Simulation summary

Pt
functional: DFT (PBEsol)
average linear thermal expansion coefficient at 300 K: 8.155 ppm/°C
Grüneisen parameter at 300 K: 2.554
heat capacity Cp at 300 K: 25.75 J/(mol K)
S(298.15 K): 40.47 J/(mol K)
experiment: linear thermal expansion coefficient 8.9 10⁻⁶/K (298 K, bulk), Grüneisen parameter 2.63, heat capacity 25.9 J/(mol K) (historical 1819 measurement), standard entropy 10 cal/(mol K) (fcc)

perovskite NiLaO3 in R-3c, double counting: following, kelvin: 600
functional: PBEsol+DMFT at 600 K, paramagnetic
DMFT spectral gap in the paramagnetic state: 0.0 eV
effective mass enhancement from dynamical mean-field theory: 2.8
coefficient of the T-linear electronic heat capacity per formula unit in DMFT: 11.4 mJ/(mol K²)
max. long-lived local moment mz (DMFT, PM phase): 0.6 μ_B
maximum root-mean-square z component of the instantaneous local moment in DMFT: 1.37 μ_B
experiment: NiLaO3 (R-3c): band gap 0 eV (a metal, no gap), Sommerfeld coefficient 11.7 mJ/(mol K²) (on a single crystal)

AlB3As4 in P-43m
functional: PET-OMAD-S (machine-learned potential)
average linear thermal expansion coefficient at 300 K: 4.184 ppm/°C
Grüneisen parameter at 300 K: 0.678
heat capacity Cp at 300 K: 154.08 J/(mol K)
S(298.15 K): 160.24 J/(mol K)

CsIBr in I4/mmm
functional: PBEsol, harmonic, at constant volume
vibrational heat capacity at 298 K from PBEsol harmonic phonon calculations: 74.1 J/(mol K)

Rb2BrCl in P4/mmm
functional: PET-OMAD-S (machine-learned potential)
average linear thermal expansion coefficient at 300 K: 39.00 ppm/°C
Grüneisen parameter at 300 K: 1.583
heat capacity Cp at 300 K: 104.00 J/(mol K)
S(298.15 K): 206.60 J/(mol K)

Tl2Cd2Ba in I4/mmm, element: Ba
functional: PET-MAD, harmonic (on a structure that the potential relaxed and DFT didn't)
MLIP ratio of the top to the bottom of the first phonon gap (1 if gapless): 1
vibrational zero-point energy calculated with a machine learning force field: 13.7 meV atom⁻¹
S_vib (298 K, MLIP): 266.5 J/(mol K)
harmonic phonon heat capacity at 298 K calculated with a machine-learned potential: 123.0 J/(mol K)
MLIP-predicted mean barium phonon frequency: 66 1/cm
1D u_rms (Ba, 298 K, ML potential): 0.125 Å

CsCd2 in P-1, temperature: 100
functional: PET-OMat, anharmonic (SCPH), on a structure that the potential relaxed and DFT didn't
minimum static SCPH frequency in the supercell at 100 K with a machine-learning interatomic potential: 1 1/cm
static ω of the softest cell-doubling phonon (T = 100 K, SCPH, ML potential): 1 1/cm
static ω(Γ) of the lowest optical branch at T = 100 K (SCPH, MLIP): 4 1/cm
lattice anharmonicity σ for thermal plus zero-point displacements at 100 K by SCPH with a machine-learning force field: 0.98
vibrational free energy F_vib at T = 100 K (SCPH, ML potential): -5.5 meV atom⁻¹
S_vib (100 K, SCPH, MLIP): 102.9 J/(mol K)

IrO2 in P42/mnm, at 9 GPa
functional: PET-OMAD-S (machine-learned potential)
lowest ω_opt(Γ) (< 0 if imaginary): 136.6 1/cm
average linear thermal expansion coefficient at 300 K: 1.693 ppm/°C
Grüneisen parameter at 300 K: 0.593
heat capacity Cp at 300 K: 50.55 J/(mol K)
S(298.15 K): 48.51 J/(mol K)
experiment: IrO2 (P42/mnm) at ambient pressure: linear thermal expansion coefficient 1.7 10⁻⁶/K (along c, 300 K), heat capacity 57.3 J/(mol K) (298 K); IrO2 (tetragonal, P42/mnm) at ambient pressure: standard entropy 51 J/(mol K) (298 K)

SnRa2O4 in I4/mmm
functional: PBEsol, harmonic
upper bound over lower bound of the lowest phononic bandgap from DFT-PBEsol (taken as 1 without a gap): 1.06
harmonic ZPVE at the GGA-PBEsol level: 45.4 meV atom⁻¹
PBEsol vibrational entropy S_vib at 298 K: 203.0 J/(mol K)
vibrational heat capacity at 298 K from PBEsol harmonic phonon calculations: 151.2 J/(mol K)

VHf2B6 in R-3m
functional: DFT (PBEsol)
average linear thermal expansion coefficient at 300 K: 5.228 ppm/°C
Grüneisen parameter at 300 K: 1.444
heat capacity Cp at 300 K: 144.81 J/(mol K)
S(298.15 K): 118.98 J/(mol K)

orthorhombic ScLaO3 in Pnma
functional: PET-MAD, by thermodynamic integration
uMLIP-predicted melting point: 2372 K
heat of fusion by a universal potential: 120.5 kJ/mol
relative volume change upon melting from a universal machine-learning interatomic potential: 14.8 %
experiment: melting point 2390 °C (orthorhombically distorted perovskite)

B4O5S in P1
functional: a learned potential, harmonic, on a structure that the potential relaxed and DFT didn't
MLIP ratio of the top to the bottom of the first phonon gap (1 if gapless): 1.07
vibrational zero-point energy calculated with a machine learning force field: 124.5 meV atom⁻¹
S_vib (298 K, MLIP): 140 J/(mol K)